- hcp magnesium: GGA-PBEsol volume per atom 22.5 A^3/atom; vs experiment: volume = 23.24 Å³/atom (diffraction)
- Li2Ca (Fddd, orthorhombic): r²SCAN volume per atom 28.6 A^3/atom; vs experiment: Li2Ca (Fd-3m): volume = 28.94 Å³/atom (diffraction)
- CsSnH3 (R3m, rhombohedral): r2SCAN+rVV10 volume per atom 21.6 A^3/atom
- K2CrO3 (Cmc21, orthorhombic): r²SCAN volume per atom 18.1 A^3/atom
- Zn2VN3 (Cmc21, orthorhombic): LDA volume per atom 11.0 A^3/atom
- LiN2 (P63/mmc, hexagonal): r²SCAN volume per atom 9.7 A^3/atom
- ordered Al0.5In0.5Sb (P-4m2, tetragonal): PET-OMAD-S (machine-learned potential) volume per atom 31.7 A^3/atom
- ScCuSn (P63mc, hexagonal): HSE volume per atom 19.2 A^3/atom
- Cs2RbGaCl6 (P-1), no spin: r2SCAN+U volume per atom 32.5 A^3/atom
- Ba2Au3Bi3O8 (R32, rhombohedral): MACE-MPA-0 (machine-learned potential) volume per atom 17.8 A^3/atom
- MoAl3 (Pm-3m): SevenNet-0 (machine-learned potential) volume per atom 15.3 A^3/atom; vs experiment: MoAl3 (Cm): volume = 15.11 Å³/atom (diffraction)
- SrY2H6 (P-3m1): r²SCAN volume per atom 13.0 A^3/atom